DFT results

With r2SCAN+rVV10, we obtain for NaAlBr<sub>4</sub> (sodium tetrabromoaluminate) [Pnma, #62] a volume of 30.9 Å³/atom. With DFT (PBEsol), we obtain for BaPdTe [F-43m] a volume of 29.1 Å³/atom. With r2SCAN meta-GGA, we obtain for C1 N3 Nb3 Ti1 [R3m, #160] ((10-10) plane strained biaxially by -4.5%) a volume of 10.1 Å³/atom. With HSE06 hybrid DFT, we obtain for C3 Ge1 Pb3 Sn1 [Amm2, #38] a volume of 20.6 Å³/atom. With DFT (PBEsol), we obtain for Fe3 Ru1 Sc2 [P6<sub>3</sub>/mmc, #194] a volume of 13.9 Å³/atom. Calculations on CaCoCu2 [R3m] with HSE06 hybrid DFT yield a volume of 19.4 Å³/atom. With rVV10, we obtain for TaWS3Te [P3m1] (+2% uniaxial strain along [1-100]) a volume of 21.3 Å³/atom. With r2SCAN+D3(BJ), we obtain for Ge1 Te4 Ti1 [Cmc2<sub>1</sub>, #36] a volume of 28.1 Å³/atom. Calculations on Se2 Te1 [C2, #5] with PET-MAD-S 1.6+D3(BJ) (machine-learned potential) (remark: doubtful: it relaxed to a cell whose proportions differ from the given one's by over 8%) yield a volume of 28.8 Å³/atom. With r2SCAN+rVV10, we obtain for GeO (germanium monoxide) [Pca2<sub>1</sub>, #29] a volume of 15.8 Å³/atom. With DFT (PBEsol), we obtain for RhGa [P213] a volume of 13.9 Å³/atom. In the lab, RhGa (Pm-3m) shows a volume of 13.55 Å³/atom (diffraction). With rVV10, we obtain for Ge1 S2 Sb2 Te2 [R3m, #160] a volume of 28.4 Å³/atom. With r2SCAN meta-GGA, we obtain for Ag1 Cu1 F6 [R-3, #148] a volume of 12.5 Å³/atom. With r2SCAN+rVV10, we obtain for Ca2Mg2As2O [I4/mmm] a volume of 18.8 Å³/atom. With rev-vdW-DF2, we obtain for Al2 Ga3 Hf3 [Pmmm, #47] a volume of 17.9 Å³/atom. Calculations on ordered In<sub>0.5</sub>Ga<sub>0.5</sub>S [P2<sub>1</sub>/m, #11] ((010) plane strained biaxially by +1.6%) with r2SCAN meta-GGA yield a volume of 29.1 Å³/atom. Calculations on Pb3 Se4 Zn1 [P4/mmm, #123] with GFN1-xTB (tight binding) yield a volume of 25.3 Å³/atom. With HSE06 hybrid DFT, we obtain for chalcopyrite AgAlS2 [I-42d] a volume of 21.3 Å³/atom. When it is measured, the volume is 20.80 Å³/atom (diffraction). Calculations on C4 Ca5 S1 [Cm, #8] with r2SCAN meta-GGA yield a volume of 22.7 Å³/atom. Calculations on Cr1 V7 [I4/mmm, #139] with r2SCAN-L yield a volume of 13.1 Å³/atom. With r2SCAN meta-GGA, we obtain for NaGdHgPb [F-43m] a volume of 26.5 Å³/atom. With r2SCANh, we obtain for Hg1 O4 Y2 [C2/m, #12] a volume of 14.8 Å³/atom. Calculations on Br1 Dy1 I3 In1 [P2<sub>1</sub>/c, #14] with r2SCAN+rVV10 yield a volume of 40.0 Å³/atom. With r2SCAN meta-GGA, we obtain for In1 Rh2 Y1 [Fm-3m, #225] a volume of 18.0 Å³/atom. Calculations on Al1 I1 O25 Ta8 [I-4, #82] with HSE06 hybrid DFT yield a volume of 13.3 Å³/atom. With r2SCAN meta-GGA, we obtain for Mg1 N2 Zr1 [P3m1, #156] a volume of 12.7 Å³/atom. Calculations on Na2 O6 Rh3 [C2/m, #12] with r2SCAN meta-GGA yield a volume of 11.7 Å³/atom. Calculations on N2 Pu1 Te1 Zr1 [P2<sub>1</sub>/m, #11] with r2SCAN meta-GGA yield a volume of 19.6 Å³/atom. With r2SCAN meta-GGA, we obtain for Ag6 Mg1 Zn6 [Immm, #71] a volume of 16.2 Å³/atom. Calculations on Ti3SnO8 [P2] with r2SCAN meta-GGA yield a volume of 10.7 Å³/atom. With revTPSS, we obtain for AgGaAl4 [R-3m] a volume of 16.4 Å³/atom. Calculations on In1 Mg5 Sc6 [Cmmm, #65] with r2SCAN meta-GGA yield a volume of 23.0 Å³/atom.